Simulation summary

DFT-PBEsol predicts that perovskite KMgF3 (space group Pm-3m) has a cell length a of 3.985 Å, a D$_{calc}$ of 3.160 g/cm³ and an average nearest-neighbor distance ⟨d$_{NN}$⟩ of 2.157 Å. Measurements on it find a = 4 Å (perovskite) and a density of 3.151 g/cm³ (perovskite, single crystal, 298 K, bulk density).
DFT-PBEsol predicts that Al replacing Co in Co1 Cu1 (space group R$\bar{3}$m, No. 166) (6.25% Al doping) has a cell length a of 2.468 Å, a lattice parameter c of 12.45 Å, a mean dopant-site bond length (CN = 12) of 2.519 Å and a relative change in mean atomic volume of 0.720 %.
DFT-PBEsol gives epsilon-titanium(II) hydride (P = 6 GPa) a cell length a of 3.149 Å, a lattice parameter c of 4.054 Å, a D$_{calc}$ of 4.120 g/cm³, an average nearest-neighbor distance ⟨d$_{NN}$⟩ of 1.873 Å, a distance from hydrogen to the closest atom in its first coordination shell of 1.873 Å and a longest center-to-vertex distance in the H coordination polyhedron of 2.227 Å. In the lab, TiH2 (I4/mmm) at ambient pressure shows a = 3.163, c = 4.391 Å. In the lab, TiH2 (face-centred tetragonal, I4/mmm) at ambient pressure shows a density of 3.91 g/cm³.
DFT-PBEsol gives Na1 Nb1 S2 (space group P6$_{3}$/mmc, No. 194) (-1.5% [0001] uniaxial strain) a cell length a of 3.384 Å, a lattice parameter c of 13.97 Å, a D$_{calc}$ of 4.316 g/cm³, an average nearest-neighbor distance ⟨d$_{NN}$⟩ of 2.554 Å, a distance from sulfur to the closest atom in its first coordination shell of 2.484 Å and a longest center-to-vertex distance in the S coordination polyhedron of 2.484 Å. When unstrained Na1 Nb1 S2 (P63/mmc) is measured, a = 3.366, c = 14.52 Å (diffraction).
DFT-PBEsol predicts that Li7 Mg1 (space group P$\bar{6}$m2, No. 187) has a cell length a of 6.093 Å and a lattice parameter c of 5.004 Å.
DFT-PBEsol predicts that a 2D form of cadmium diiodide has a cell length a of 4.220 Å, an average nearest-neighbor distance ⟨d$_{NN}$⟩ of 2.975 Å and a separation of the outermost nuclei along the surface normal of 3.416 Å.
DFT-PBEsol predicts that hexagonal close-packed lutecium (P = 4 GPa) has a cell length a of 3.366 Å, a lattice parameter c of 5.226 Å, a D$_{calc}$ of 11.33 g/cm³, an average nearest-neighbor distance ⟨d$_{NN}$⟩ of 3.256 Å, a distance from lutetium to the closest atom in its first coordination shell of 3.256 Å and a longest center-to-vertex distance in the Lu coordination polyhedron of 3.366 Å. In experiments on Lu (hcp, P63/mmc) at ambient pressure, a = 3.505, c = 5.549 Å (297 K) and the density is 9.84 g/cm³.
DFT-PBE predicts that C2 Si1 Ta1 (space group P3m1, No. 156) has a cell length a of 3.217 Å and a lattice parameter c of 16.66 Å.
DFT-PBEsol gives Al1 Ga2 N3 (space group Imm2, No. 44) a cell length a of 3.153 Å, a b-axis length of 9.456 Å, a lattice parameter c of 4.452 Å, a D$_{calc}$ of 5.215 g/cm³ and an average nearest-neighbor distance ⟨d$_{NN}$⟩ of 1.909 Å.
DFT (r2SCAN) predicts that Bi1 Li6 Sb1 (space group P4/mmm, No. 123) (superlattice with 1/1 periodicity) (remark: doubtful) has a cell length a of 4.662 Å.
DFT-PBEsol gives Tc (space group Fm-3m) a cell length a of 3.833 Å, a D$_{calc}$ of 11.55 g/cm³ and an average nearest-neighbor distance ⟨d$_{NN}$⟩ of 2.710 Å. In the lab, Tc (P63/mmc) shows a density of 11.5 g/cm³ (at STP).
DFT-PBEsol predicts that Ga1 In1 P1 Sb1 (space group Pmm2, No. 25) has a cell length a of 4.186 Å, a b-axis length of 4.254 Å and a lattice parameter c of 6.030 Å.